Computed values

According to r2SCAN, CmO2 (Fm-3m) has a Cm local moment mCm of 5.94 μB and a magnetic moment at the O site of -0.19 μB.
According to r2SCAN, IrSc6Sb2 (P-62m) has a magnetic moment at the Ir site of 0.11 μB.
At the r2SCAN level, CeAl (Cmcm) shows a magnetic moment at the Ce site of 0.99 μB. Experimentally, CeAl (Cmcm) has an ordered moment of 1.72 μB (polycrystal, for Ce, neutron scattering).
At the r2SCAN level, Ni12CrSi3 (P4/mmm) shows a magnetic moment at the Cr site of 2.26 μB.
According to r2SCAN, MgFe6As4 (P-6m2) has a magnetic moment at the Mg site of -0.03 μB.
According to r2SCAN, VHfBa2S6 (Fm-3m) has a magnetic moment at the V site of 1.16 μB and a magnetic moment at the S site of -0.05 μB.
According to r2SCAN+rVV10, UAgCsSe3 (Cmcm) has a magnetic moment at the U site of 2.00 μB.
At the r2SCAN+rVV10 level, C10H22I2N10NiS2 (P-1) shows a magnetic moment at the Ni site of 1.62 μB.
According to r2SCAN+U, EuCe2K3O6 (C2/m) has a magnetic moment at the Ce site of 0.71 μB and a magnetic moment at the Eu site of 6.36 μB.
At the r2SCAN+rVV10 level, C12H24MnN10O10 (P-1) shows a magnetic moment at the Mn site of 4.25 μB.
At the r2SCAN level, Pt5RhFe2 (Pbam) shows a magnetic moment at the Fe site of 3.54 μB and a magnetic moment at the Rh site of 0.85 μB.
At the r2SCAN level, ZnAgLi2F8 (Cmmm) shows a magnetic moment at the Ag site of 0.54 μB and a magnetic moment at the Zn site of 0.09 μB.
At the r2SCAN level, Hf3Co2Si3 (Cmcm) shows a magnetic moment at the Co site of 0.67 μB.
According to r2SCAN, AuCu4Gd (F-43m) has a magnetic moment at the Gd site of 7.06 μB.
At the r2SCAN+rVV10 level, PuBr3·6H2O (P2/c) shows a magnetic moment at the Pu site of 4.50 μB.
At the r2SCAN+U+rVV10 level, CrBiI6 (C2) shows a magnetic moment at the Cr site of 3.19 μB.
According to r2SCAN, IrRh3Ni (P-1) has a magnetic moment at the Ni site of 0.78 μB and a magnetic moment at the Ir site of 0.08 μB.
At the r2SCAN level, Mo2AgYbO8 (I-4) shows a magnetic moment at the Ag site of 0.05 μB and a magnetic moment at the Yb site of 0.87 μB.
According to r2SCAN, NpCaNa2F8 (I-4m2) has a magnetic moment at the Np site of 2.64 μB.
At the r2SCAN level, Cu6CmO8Cl (Fm-3m) shows a Cm local moment mCm of 5.99 μB.
According to r2SCAN, Mn4WV (F-43m) has a magnetic moment at the V site of 0.89 μB and a magnetic moment at the W site of -0.05 μB.
At the r2SCAN level, VGeSi (P3212) shows a magnetic moment at the V site of 0.30 μB.
At the r2SCAN level, ZnCa2Ba (P4mm) shows a magnetic moment at the Zn site of 0.06 μB.
At the r2SCAN level, NpPa2PbO8 (I-4m2) shows a magnetic moment at the Np site of 2.67 μB.
At the r2SCAN level, TiTaMnCo (F-43m) shows a magnetic moment at the Ti site of -0.11 μB, a magnetic moment at the Ta site of -0.07 μB, a magnetic moment at the Mn site of 0.16 μB and a magnetic moment at the Co site of 1.33 μB.
According to r2SCAN+U, NpCa2Na2O6 (C2/m) has a magnetic moment at the Np site of 1.05 μB.
At the r2SCAN+U level, Mn2Co3Li7O12 (C2/m) shows a magnetic moment at the Mn site of 2.60 μB.
At the r2SCAN level, OsTlKF6 (C2) shows a magnetic moment at the Os site of 1.00 μB.
At the r2SCAN level, Y7Au2S2 (Imm2) shows a magnetic moment at the Au site of 0.04 μB.
At the r2SCAN level, NiMoV2 (P4/mmm) shows a magnetic moment at the V site of 0.72 μB, a magnetic moment at the Mo site of -0.36 μB and a magnetic moment at the Ni site of 0.52 μB.